Simulation summary

DFT-r2SCAN predicts that CoRe on amorphous Al2O3 (remark: a learned potential made the glass) has a work function of the parted electrode of 4.60 eV and a unrelaxed work of separation of 1.86 J/m².

DFT-HSE06 predicts that NbV2Al (I4/mmm) has a calculated band gap of 0.00 eV.

r²SCAN+rVV10 gives RbAuTe (Pmma, orthorhombic) a volume of 35.4 Å³ per atom. When it is measured, the volume is 36.20 Å³/atom (diffraction).

r²SCAN+rVV10 gives CsCeTe4 (P4/nbm) (at 300 K) a lattice thermal conductivity of 0.96 W/(m K), an isotopically pure lattice thermal conductivity of 0.96 W/(m K), a lattice thermal conductivity in 100 nm grains of 0.72 W/(m K), a lattice thermal diffusivity of 0.90 mm²/s, an isochoric heat capacity of 1.06 MJ/(m³ K) and a heat capacity weighted anharmonic linewidth percent of frequency of 3.0.